## MnO2 (C2/m, 18 atoms per cell, diffraction)
Measured results
volume of the unit cell: 175 Å³

## CuH16C6S2N8Cl2O2 (P21/c, 74 atoms per cell, 298 K, diffraction)
Measured results
volume of the unit cell: 794 Å³

## Be3Fe4Si3SeO12 (P-43n, Z = 2, diffraction)
Measured results
volume of the unit cell: 568 Å³

## ScSb (NaCl type, Fm-3m, Z = 4)
Measured results
volume of the unit cell: 200 Å³